First-principles data

## ZrHfCSe (P-6m2)
r2SCAN results
V/N: 16.2 A^3/atom

## tantalum aluminum boride Ta2AlB6 (P6/mmm)
r2SCAN results
V/N: 8.9 A^3/atom

## palladium nickel platinum silicide PdNiPtSi2 (Pmc21), -1.2% biaxial strain parallel to (100)
HSE06 results
V/N: 13.1 A^3/atom

## C24H12B2N4S4 (P-1)
r2SCAN+D3(BJ) results
V/N: 12.2 A^3/atom
experiment: volume = 12.53 Å³/atom (173 K, diffraction)